DFT results

compound, space group, system, functional, remark, result, lab value
GeSb2Te4, R3m, "ultrathin sheet, 2 ML", r2SCAN+rVV10, -, energy of cleavage 0.4 J m⁻², -
PbFCl-type CaHBr, -, "ultrathin sheet, 2 ML", PET-OMAD-S+D3(BJ) (machine-learned potential), -, energy of cleavage 0.5 J m⁻², -
NiGa3, P-3m1, -, r2SCAN, -, modulus of rigidity 41 GPa; modulus of elasticity in tension 106 GPa, -
CeScSi, I4/mmm, -, PBE, -, formation energy per atom -0.5 eV/atom, -
NaTlSe2, R-3m, -, MACE-MPA-0+D3(BJ) (machine-learned potential), -, modulus of rigidity (Hill average) 16.36 GPa; Hill-averaged Young's modulus 43.08 GPa; C11 63.06 GPa; C12 36.77 GPa; C13 25.62 GPa; C33 54.30 GPa, -
4H-SnS2, P63mc, "sheet, 3 layers", MACE-MPA-0+D3(BJ) (machine-learned potential), -, energy of cleavage 0.4 J m⁻², -
RhB, P63/mmc, -, r2SCAN, -, theoretical density 9.35 g/cm3; decomposition energy (negative if stable) -64 meV/atom; E_coh per atom 6.25 eV/atom; DOS at the Fermi level 0.13 per eV per atom, -
Ca2CoOsSi2, P-4m2, -, r2SCAN, -, volume 19 Å^3/atom, -
rock-salt ScSe, -, -, SCAN, -, formation energy per atom -1.8 eV/atom, -
MgZnSe2, R-3m, +3.38% [11-20]/[0001] shear strain, GLLB-SC, doubtful, reciprocal of the direction-averaged inverse hole effective mass 0.563 m_e, -
LaSnSbO6, P312, -, "a calculation of effective masses (r2SCAN on HSE06's structure, without spin-orbit coupling)", -, average hole effective mass 4.27 m_e; DOS effective mass of electrons m_de 0.47 m_e; m*_e along the lightest axis 0.44 m_e; maximum directional electron effective mass 0.55 m_e; splitting between the lowest and next conduction bands at the conduction band minimum 1.49 eV; hole DOS mass 14.13 m_e, -
hcp Re, P63/mmc, ε_biax = +1.2% in the (0001) plane, PET-MAD-S 1.6 (machine-learned potential), -, lowest zone-centre optic mode frequency (negative when imaginary) 109.9 cm^-1, -
RbGeCl3, R3c, -, HSE06, -, theoretical band gap 3.9 eV, "RbGeCl3 (P21/m): optical gap = 3.9 eV (powder, UV-visible absorption edge)"
Sn3STe2, P-3m1, -, PBEsol, -, theoretical density 6.274 g/cm3; average nearest-neighbor distance ⟨d_NN⟩ 3.017 Å; unit-cell edge length a 4.326 Å; c-axis lattice parameter 10.51 Å; average distance from the Sn site to its 6 nearest neighbors 3.054 Å, -
Cu6Ga4S9, Cm, -, LDA, -, theoretical density 4.85 g/cm3; DOS at the Fermi level 0.02 per eV per atom, -
LaCoPH, P4/nmm, -, r2SCAN, -, volume 15 Å^3/atom, -